Calculated properties

Calculations on the (11-20) surface plane of LuKO2 (No. 194) (5.0 Å film) with HISS+SOC yield a calculated E_gap of 3.21 eV.
Calculations on alpha-strontium metatantalate with HSE yield a calculated E_gap of 4.82 eV. When it is measured, the band gap is 4.4 eV (powder, diffuse-reflection absorption spectroscopy).
With evGW0@r²SCAN, we obtain for CsRbLi3Br5 (Cm) a calculated E_gap of 7.05 eV.
Calculations on lithium orthotantalate (No. 217) with DD-RSH-CAM yield a calculated E_gap of 7.91 eV. Measurements on Li3TaO4 (alloy, Fm-3m) find a band gap of 4.65 eV.